Simulation summary

CsVF<sub>4</sub> (space group Pmmn, No. 59) | r²SCAN+U (remark: the magnetic order is undecided) | largest atomic moment 1.50 μB | magnetisation 0.00 T | lead of parallel spins over the best other order -2 meV per magnetic atom
GdSI (space group Pmmn, No. 59) | PBE | largest atomic moment 6.88 μB | magnetisation 0.00 T | lead of parallel spins over the best other order -6 meV per magnetic atom
4H-BaMnO<sub>3</sub> (space group P6<sub>3</sub>/mmc, No. 194) | HSE06 | largest atomic moment 2.57 μB | magnetisation 0.00 T | lead of parallel spins over the best other order -63 meV per magnetic atom; vs experiment: BaMnO3 (P63cm): ordered moment = 1.31 μB (for Mn, at 1.7 K, by neutron diffraction, on a powder)
SrCrAs (space group P4/nmm, No. 129) | r²SCAN | largest atomic moment 3.73 μB | magnetisation 0.00 T | size of the spin polarisation at Fermi level 0.0 %
MnFeN<sub>2</sub> (space group P4/mmm, No. 123) | r²SCAN (remark: the magnetic order is undecided) | largest atomic moment 3.30 μB | magnetisation 0.01 T | size of the spin polarisation at Fermi level 56 % | lead of parallel spins over the best other order -70 meV per magnetic atom
Ni9O10 (space group C2/m) | r²SCAN+U (remark: the magnetic order is undecided) | largest atomic moment 1.67 μB | magnetisation 0.00 T | size of the spin polarisation at Fermi level 100 % | lead of parallel spins over the best other order -63 meV per magnetic atom
SrV<sub>4</sub>O<sub>9</sub> (space group P4/n, No. 85) | r²SCAN+U | largest atomic moment 0.70 μB | magnetisation 0.00 T | lead of parallel spins over the best other order -3 meV per magnetic atom
MnRuAs (space group P-62m, No. 189) | r²SCAN | largest atomic moment 3.90 μB | size of the spin polarisation at Fermi level 50 % | lead of parallel spins over the best other order 37 meV per magnetic atom
hexagonal RuCrBa₂O₆ (space group No. 186) | r²SCAN+U | largest atomic moment 2.23 μB | magnetisation 0.00 T | lead of parallel spins over the best other order -272 meV per magnetic atom
LuRuO<sub>4</sub> (space group P2/c, No. 13) | r²SCAN | largest atomic moment 1.36 μB | magnetisation 0.00 T | lead of parallel spins over the best other order -158 meV per magnetic atom
NaVAs (space group P4/nmm) | r²SCAN+rVV10 | largest atomic moment 1.50 μB | magnetisation 0.00 T | size of the spin polarisation at Fermi level 0.0 % | lead of parallel spins over the best other order -134 meV per magnetic atom
FePd<sub>3</sub>H (space group Pm-3m, No. 221) | r²SCAN | largest atomic moment 3.67 μB | magnetisation 0.00 T | size of the spin polarisation at Fermi level 0.0 % | lead of parallel spins over the best other order -92 meV per magnetic atom
WMn<sub>2</sub>Fe<sub>2</sub>B<sub>5</sub> (space group I4<sub>1</sub>/a, No. 88) | r²SCAN (remark: the magnetic order is undecided) | largest atomic moment 2.47 μB | magnetisation 1.23 T | size of the spin polarisation at Fermi level 4 % | lead of parallel spins over the best other order 2 meV per magnetic atom
TaCo<sub>3</sub> (space group R-3m, No. 166) | r²SCAN | largest atomic moment 0.96 μB | magnetisation 0.46 T | size of the spin polarisation at Fermi level 88 % | lead of parallel spins over the best other order 12 meV per magnetic atom
Ni3FeO4 (space group C2/m) | r²SCAN+U | largest atomic moment 3.39 μB | magnetisation 0.31 T | lead of parallel spins over the best other order -93 meV per magnetic atom
Y<sub>2</sub>RuSn (space group Fm-3m, No. 225) | r²SCAN | largest atomic moment 1.05 μB | magnetisation 0.00 T | size of the spin polarisation at Fermi level 0.0 % | lead of parallel spins over the best other order -45 meV per magnetic atom
Mn<sub>3</sub>Br<sub>5</sub> (space group Pm, No. 6) | PBE+U (remark: the magnetic order is undecided) | largest atomic moment 4.62 μB | magnetisation 0.24 T | lead of parallel spins over the best other order -79 meV per magnetic atom
tetragonal FeTlO₂ (space group No. 122) | HSE06 | largest atomic moment 3.72 μB | magnetisation 0.00 T | lead of parallel spins over the best other order -318 meV per magnetic atom
Fe<sub>2</sub>F<sub>5</sub> (space group C2/c, No. 15) | PBE | largest atomic moment 3.55 μB | magnetisation 0.00 T | lead of parallel spins over the best other order -105 meV per magnetic atom
Ca<sub>4</sub>FeO<sub>5</sub> (space group R-3m, No. 166) | r²SCAN+U (remark: the magnetic order is undecided) | largest atomic moment 3.54 μB | magnetisation 0.00 T
LiTmCuF<sub>6</sub> (space group P312, No. 149) | r²SCAN (remark: 4f moments left out; the magnetic order is undecided) | largest atomic moment 0.79 μB | magnetisation 0.11 T | lead of parallel spins over the best other order 0.0 meV per magnetic atom
Eu<sub>2</sub>Au<sub>2</sub>Cd (space group Immm, No. 71) | r²SCAN | largest atomic moment 6.86 μB | magnetisation 1.30 T | size of the spin polarisation at Fermi level 48 % | lead of parallel spins over the best other order 13 meV per magnetic atom
Rb<sub>2</sub>KAgF<sub>6</sub> (space group I4/m, No. 87) | r²SCAN | largest atomic moment 0.96 μB | magnetisation 0.00 T | lead of parallel spins over the best other order -2 meV per magnetic atom
SnReF<sub>6</sub> (space group R-3, No. 148) | r²SCAN | largest atomic moment 1.48 μB | magnetisation 0.00 T | lead of parallel spins over the best other order -1.3 meV per magnetic atom